First-principles data

| crystal | symmetry | theory | remark | result | measured |
|---|---|---|---|---|---|
| Nb6GaPt | #200 | r²SCAN | - | calculated density 9.909 g cm⁻³; mean nearest-neighbour distance 2.633 angstrom; length of lattice vector a 5.165 angstrom; Pt-site bond length averaged over the 12 nearest neighbours 2.880 angstrom | - |
| Sn25.9Zn11.1O63 glass | - | r²SCAN+rVV10 | a learned potential made the glass | mass density (ρ) 6.37 g cm⁻³ | - |
| CoPd2Pt | #99 | r²SCAN | - | calculated density 13.7 g cm⁻³ | - |
| Cd2ScPd3 | #123 | PBEsol | - | calculated density 9.687 g cm⁻³; mean nearest-neighbour distance 2.791 angstrom; length of lattice vector a 3.354 angstrom; lattice parameter c 8.974 angstrom; Cd-site bond length averaged over the 14 nearest neighbours 2.991 angstrom | - |
| Hf2CrMoN2 | #38 | r²SCAN | - | calculated density 11.03 g cm⁻³; mean nearest-neighbour distance 2.068 angstrom; length of lattice vector a 3.117 angstrom; unit-cell parameter b 7.472 angstrom; lattice parameter c 6.890 angstrom; Cr-site bond length averaged over the 3 nearest neighbours 2.004 angstrom | - |
| Hf2NiAs | P21/m | r²SCAN | - | calculated density 11.95 g cm⁻³; decomposition energy (negative if stable) -34 meV atom⁻¹; energy of cohesion 5.92 eV atom⁻¹; total density of states (TDOS) at EF 0.54 per eV per atom | - |
| cubic HfO2 | Fm-3m | r²SCAN | - | calculated density 10.93 g cm⁻³; decomposition energy (negative if stable) 79 meV atom⁻¹ | density 10.43 g/cm³ (cubic) |
| Ba2(AsO4)F | #129 | r²SCAN | - | calculated density 4.28 g cm⁻³; decomposition energy (negative if stable) 182 meV atom⁻¹; energy of cohesion 5.05 eV atom⁻¹ | - |
| BN | #186 | r²SCAN+rVV10 | - | calculated density 3.51 g cm⁻³; decomposition energy (negative if stable) 30 meV atom⁻¹; energy of cohesion 6.93 eV atom⁻¹ | BN (F-43m): cohesive energy 6.76 eV per atom (with the zero-point energy taken out); BN (cubic, F-43m): density 3.48 g/cm³ (theoretical full density) |
| α-Al2S3 | P61 | r²SCAN | - | calculated density 2.28 g cm⁻³; decomposition energy (negative if stable) -67 meV atom⁻¹; energy of cohesion 4.45 eV atom⁻¹ | density 2.32 g/cm³ (single crystal), cohesive energy 4.59 eV per atom (heats of formation) |
| MoW glass (atomic ratio Mo:W = 57:43) | - | r²SCAN | a learned potential made the glass | mass density (ρ) 13.657 g cm⁻³; average CN 12.92; average bond length d_avg 2.889 angstrom; formation energy relative to the pure elements 0.372 eV atom⁻¹ | - |
| Rb3O | #12 | optB86b-vdW | - | calculated density 2.47 g cm⁻³; decomposition energy (negative if stable) 9 meV atom⁻¹; total density of states (TDOS) at EF 0.37 per eV per atom | - |
| ZrTa3Al2 | Fmm2 | r²SCAN | - | calculated density 10.65 g cm⁻³; mean nearest-neighbour distance 2.698 angstrom; length of lattice vector a 5.179 angstrom; unit-cell parameter b 9.181 angstrom; lattice parameter c 9.027 angstrom; Al-site bond length averaged over the 10 nearest neighbours 2.725 angstrom | - |
| Th3Ge2 | #127 | r²SCAN | - | calculated density 10.48 g cm⁻³; decomposition energy (negative if stable) -2 meV atom⁻¹; energy of cohesion 5.86 eV atom⁻¹; total density of states (TDOS) at EF 0.82 per eV per atom | density 10.48 g/cm³ (tetragonal) |
| Rh2WO7 | #4 | r²SCAN+rVV10 | - | calculated density 7.72 g cm⁻³; decomposition energy (negative if stable) 47 meV atom⁻¹; energy of cohesion 5.49 eV atom⁻¹; total density of states (TDOS) at EF 0.28 per eV per atom | - |
| SnSbTe glass (atomic ratio Sn:Sb:Te = 12:52:36) | - | r²SCAN+rVV10 | a learned potential made the glass | mass density (ρ) 6.13 g cm⁻³ | - |